DFT results

Rb2SbF5 [Cmcm] by GGA-PBE → ΔE$_f$ -2.6 eV/atom
cubic K$_3$Sb by GGA-PBEsol (remark: doubtful) → volume per atom 36 Å3/atom; vs observed: volume 38.29 Å³/atom (diffraction)
Mo$_2$N [P6$_3$/mmc] by GGA-PBEsol → electron-phonon resistivity at room temperature along the direction of highest conductivity 24.79 μΩ cm, ratio of the largest to the smallest principal resistivity 1.16, electron-phonon resistivity at 77 K in the Ziman approximation 2.83 μΩ cm, phonon-limited temperature coefficient of resistivity α (300 K) 0.40 % per K, electron mean free time in the Drude model at room temperature 6.0 fs, DFT-PBEsol intraband plasma frequency 5.47 eV
rhombohedral Al4C3 [R-3m], at 15 GPa by GGA-PBE → m$_e$* 0.34 m0